Experimental results

## HfSe2Cl12 (Fdd2, Z = 8, diffraction)
Experimental results
volume of the unit cell: 3255 Å³, or 27.13 Å³ per atom

## LiMgSnPt (F-43m, Z = 4, diffraction)
Experimental results
volume of the unit cell: 261.8 Å³, or 16.36 Å³ per atom

## Te5O4F22 (I41/a, 124 atoms per cell, X-ray diffraction)
Experimental results
volume of the unit cell: 1960 Å³, or 15.81 Å³ per atom

## MnCo2Ge (Fm-3m, 16 atoms per cell, 300 K, synchrotron anomalous X-ray powder diffraction)
Experimental results
volume of the unit cell: 189.9 Å³, or 11.87 Å³ per atom

## Dy2PdGe6 (Cmce, Z = 8, polycrystal, powder X-ray diffraction)
Experimental results
volume of the unit cell: 1399 Å³, or 19.44 Å³ per atom

## C4HN5 (P21/c, 40 atoms per cell, 200 K, diffraction)
Experimental results
volume of the unit cell: 509 Å³, or 12.72 Å³ per atom

## TiSb2 (CuAl2 type (C16), I4/mcm, Z = 4)
Experimental results
volume of the unit cell: 256.5 Å³, or 21.37 Å³ per atom

## H12C4S2O3 (Pnma, Z = 4, 120 K, diffraction)
Experimental results
volume of the unit cell: 784 Å³, or 9.33 Å³ per atom

## CsPH2O3 (P21/c, 56 atoms per cell, 150 K, diffraction)
Experimental results
volume of the unit cell: 900.9 Å³, or 16.09 Å³ per atom

## C4H9PO3NF (P212121, 76 atoms per cell, 298 K, diffraction)
Experimental results
volume of the unit cell: 655.1 Å³, or 8.62 Å³ per atom

## LiMn2O4 (Fd-3m, Z = 8, diffraction)
Experimental results
volume of the unit cell: 560.5 Å³, or 10.01 Å³ per atom

## ZrRh3 (Pm-3m, 4 atoms per cell, diffraction)
Experimental results
volume of the unit cell: 60.56 Å³, or 15.14 Å³ per atom

## YFeO3 (P63/mmc, Z = 2, Rietveld refinement of powder diffraction)
Experimental results
volume of the unit cell: 125.5 Å³, or 12.55 Å³ per atom

## TaS2 (octahedral coordination, P-3m1, 3 atoms per cell)
Experimental results
volume of the unit cell: 57.68 Å³, or 19.23 Å³ per atom

## Si3NiP4 (I-42m, Z = 2, diffraction)
Experimental results
volume of the unit cell: 275.6 Å³, or 17.22 Å³ per atom

## Na3VS2O2 (Pbca, Z = 8, diffraction)
Experimental results
volume of the unit cell: 1218 Å³, or 19.02 Å³ per atom

## Mn5As4H22O26 (P-1, Z = 1, diffraction)
Experimental results
volume of the unit cell: 560.3 Å³, or 9.83 Å³ per atom

## AgPH12C6SN3 (P212121, 96 atoms per cell, 150 K, diffraction)
Experimental results
volume of the unit cell: 1138 Å³, or 11.85 Å³ per atom

## CsSb2PO8 (C2/m, Z = 8, diffraction)
Experimental results
volume of the unit cell: 1533 Å³, or 15.97 Å³ per atom

## Li9Ge4 (Cmcm, 52 atoms per cell, diffraction)
Experimental results
volume of the unit cell: 863.6 Å³, or 16.61 Å³ per atom

## GdIr2B2 (Fddd, 40 atoms per cell, diffraction)
Experimental results
volume of the unit cell: 582.5 Å³, or 14.56 Å³ per atom

## LaZn11 (BaCd11 type, I41/amd, Z = 4, X-ray powder diffraction)
Experimental results
volume of the unit cell: 783.6 Å³, or 16.33 Å³ per atom

## Li6VCl8 (Fm-3m, 60 atoms per cell, 295 K, powder X-ray diffraction)
Experimental results
volume of the unit cell: 1091 Å³, or 18.18 Å³ per atom

## NdMn2Si2 (I4/mmm, 10 atoms per cell, diffraction)
Experimental results
volume of the unit cell: 168 Å³, or 16.80 Å³ per atom

## LiTiSe2 (1T, P-3m1, 4 atoms per cell, nominal Li content, powder X-ray diffraction)
Experimental results
volume of the unit cell: 74.01 Å³, or 18.50 Å³ per atom

## Li2BPd3 (P4332, 24 atoms per cell, diffraction)
Experimental results
volume of the unit cell: 308 Å³, or 12.83 Å³ per atom

## Dy5Ga3 (Cr5B3 type, I4/mcm, 32 atoms per cell)
Experimental results
volume of the unit cell: 816 Å³, or 25.50 Å³ per atom

## Te (A8, P3121, 3 atoms per cell)
Experimental results
volume of the unit cell: 102.2 Å³, or 34.05 Å³ per atom

## Ni3W3C (cubic, Fd-3m, 112 atoms per cell)
Experimental results
volume of the unit cell: 1394 Å³, or 12.44 Å³ per atom

## ScIr2 (Fd-3m, 24 atoms per cell, diffraction)
Experimental results
volume of the unit cell: 396.7 Å³, or 16.53 Å³ per atom

## CsGeBiS4 (P21/c, 28 atoms per cell, 153 K, diffraction)
Experimental results
volume of the unit cell: 804.2 Å³, or 28.72 Å³ per atom

## V3Sn (beta-W type, Pm-3n, Z = 2, polycrystal, X-ray diffraction)
Experimental results
volume of the unit cell: 122 Å³, or 15.25 Å³ per atom